| Formula | Space group | System | lab value | Theory | Remark | Result |
|---|---|---|---|---|---|---|
| cubic Sc2O3(100) covered by hexagonal Zr(10-10) | - | - | - | r²SCAN+rVV10 | this method failed a lab check: work of separation | interfacial work of separation 2.50 J/m² |
| RbNa5Be8O11 | P-1 | - | - | DFT (r2SCAN) | - | C45 1.8 GPa; C46 -11.4 GPa; C56 3.5 GPa |
| V4FeW3 | Im-3m | shear strain of +5.4% between the [110] and [001] directions | - | DFT (r2SCAN) | - | density of states N(E) averaged over approximately EF ± 0.2 eV 0.475 states/eV per atom; energy difference ΔE with respect to the unstrained lattice 10.22 meV per atom; shear stress 4.720 GPa |
| monoclinic Cu2SiS3 | - | hole-type charge carriers | - | HSE06 with spin–orbit coupling | - | thermopower S with 1e+18 carriers/cm³ at 600 K 710 μV/K; thermopower S with 1e+19 carriers/cm³ at 600 K 512 μV/K; thermopower S with 1e+20 carriers/cm³ at 600 K 317 μV/K; thermopower S with 1e+21 carriers/cm³ at 600 K 143 μV/K |
| AgAlTe2 | I-42d | point defect V_{Ag}, growth conditions most conducive to defect formation | - | r²SCAN+rVV10 with HSE06 band edges | - | formation energy for EF in the middle of the band gap -0.31 eV |
| Nb2Ag2Hg7Pb5S4 | P3m1 | - | - | DFT (r2SCAN) | - | mass density 10.16 g cm⁻³; atomization energy per atom 2.74 eV per atom; DOS at EF 0.402 per eV per atom |
| CaEr2S4 | Pnma | - | - | DFT (r2SCAN) | - | average Bader volume of Ca 13.6 Å3; average Bader volume of Er 14.8 Å3; average Bader volume of S 29.7 Å3 |
| Na2BeB2O5 | C2/c | point defect O_{i} | - | DD-RSH-CAM | further charges may be stable | (+1/0) donor level above the valence band 2.48 eV; (+1/0) donor level below the conduction band 7.16 eV; (0/-2) transition level above the valence band 5.22 eV; (0/-2) transition level below the conduction band 4.42 eV |
| Li2PdI6 | P-31m | sheet, 2 layers | - | rVV10 | - | cleaving energy 0.28 J/m² |
| SbN2H6F5 | Pnma | - | volume = 9.15 Å³/atom (293 K, diffraction) | r²SCAN+rVV10 | - | average volume per atom 8.8 Å³/atom |
| C2H6Hg | P21/c | +2.25% shear strain between [001] and [010] | - | r²SCAN+D3(BJ) | - | theoretical energy gap 4.39 eV |
| PdCuSn2 | P21/m | - | - | DFT (r2SCAN) | - | ε1 at 633 nm -15; imaginary dielectric function ε2(633 nm) 19 |
| PtHg4 | Im-3m | CB electrons | - | HSE06 with spin–orbit coupling | - | thermopower S with 1e+18 carriers/cm³ at 600 K 33 μV/K; thermopower S with 1e+19 carriers/cm³ at 600 K 33 μV/K; thermopower S with 1e+20 carriers/cm³ at 600 K 33 μV/K; thermopower S with 1e+21 carriers/cm³ at 600 K 7 μV/K |
| NiWO4 | P2/c | spins 90° spiral | - | HSEsol | - | magnetic moment 0.00 μB/atom |
| Fr4HfS4 | I-42m | - | - | r²SCAN+rVV10 | - | energy above the convex hull 8 meV per atom; mass density 5.57 g cm⁻³; formation energy with SOC -1.548 eV per atom |
| NaScTi2O6 | P21/m | - | - | PBE0 | - | theoretical lowest direct bandgap 5.79 eV; mass density 3.24 g cm⁻³ |
| V2PdN | R3m | - | - | DFT (r2SCAN) | - | bare Drude plasma energy 3.81 eV; smallest principal Drude plasma energy ħω_p 3.01 eV; position of the lowest plasmon resonance 11.93 eV; −Re(ε)/Im(ε) at a wavelength of 633 nm 0.18; solar absorptance αs (opaque) 35 %; T_vis of a 10 nm film 15 % |
| SrCa5Po6 | C2/m | - | - | r²SCAN+rVV10 | - | electric field gradient Vzz at Sr 0.11 ×10²¹ V/m²; asymmetry parameter of the electric field gradient at Sr 0.69; Sr quadrupolar coupling constant CQ (absolute value) 0.811 MHz; maximum strontium nuclear quadrupole resonance (NQR) frequency 0.130 MHz |
| titanite-type CaAlTaO5 | - | self-trapped hole polaron | - | DFT (r2SCAN) | - | self-trapping energy 1.01 eV; Et − Ev 2.64 eV; distortion energy E_dist 1.63 eV |
| Pd2AgAu3 | P4/mmm | - | - | DFT (r2SCAN) | - | optical reflectivity R at 450 nm 53 %; optical reflectivity R at 550 nm 58 %; optical reflectivity R at 633 nm 63 %; optical reflectivity R at 650 nm 64 % |
| BaMo2O5(SeO3)2 | Cmc21 | - | - | DFT (r2SCAN) | signs depend on the cell's orientation | piezoelectric modulus e15 0.31 C/m²; piezoelectric modulus e24 -0.27 C/m²; piezoelectric modulus e31 -0.21 C/m²; piezoelectric modulus e32 -0.26 C/m²; piezoelectric modulus e33 -0.12 C/m² |
| Ni2In3 | P-3m1 | - | - | DFT (r2SCAN) | - | energy below which phonons contribute half of the electrical resistivity at 77 K 14 meV |
| Sc2SbP | R-3m | - | - | DFT (r2SCAN) | - | bulk modulus B 85 GPa |
| V12AlSn2Sb | Pmmm | - | - | DFT (r2SCAN) | - | electric field gradient Vzz at Al -0.68 ×10²¹ V/m²; asymmetry parameter of the electric field gradient at Al 0.41; Al quadrupolar coupling constant CQ (absolute value) 2.43 MHz; maximum aluminum nuclear quadrupole resonance (NQR) frequency 0.706 MHz; electric field gradient Vzz at Sn 0.55 ×10²¹ V/m²; asymmetry parameter of the electric field gradient at Sn 0.32 |
| BaBiRuO6 | P312 | calculated at 600 K | - | DFT (r2SCAN) | - | median mean free path of heat-carrying phonons 9.5 nm; median vg of heat-carrying phonons 2.1 km s⁻¹; median τph (heat carriers) 4.8 ps |
| CsNaHgS2 | I-4m2 | - | - | TPSS | - | E_form -0.82 eV per atom |
| columbite MgNb2O6(010) surface | - | - | - | band alignment (HSE06, as a correction to r²SCAN+rVV10) | about 0.7 eV less on a face of like energy | HSE06 driving force for water oxidation at pH 7 3.29 eV |
| a-InGaZnO4 | - | point defect C_{O}, average over sites | - | hybrid DFT (HSE06) | this method failed its lab check; a learned potential made the glass | (+2/0) transition level above the valence band 2.69 eV; (+2/0) transition level below the conduction band 0.00 eV |
| Y3Al2InN6 | C2/m | - | - | optB86b-vdW | doubtful: it includes the strain energy of another functional's geometry | E_form -1.20 eV per atom |
| NaCdF3 | R3c | - | - | hybrid DFT (HSE06) | - | theoretical energy gap 5.59 eV |
| Cs2RbHg3F12 | C2 | - | - | r²SCAN shifted to the HSE06 gap | - | theoretical absorption threshold measured from the band-gap energy 0.06 eV; E_onset (direct absorption, α = 10/μm) 1.34 eV; ideal solar cell efficiency η (thickness L = 0.5 μm, direct absorption) 31.1 % |
| RuSi4P4 | P1 | - | - | DFT (r2SCAN) | - | high-frequency dielectric constant 13.5; ionic permittivity 2.96; index of refraction 3.67; refractive index anisotropy (Δn) 0.101; electronic zero-frequency reflectivity R(0) 0.327; electronic part of the polarisability (αel) 29.1 Å³ per formula unit |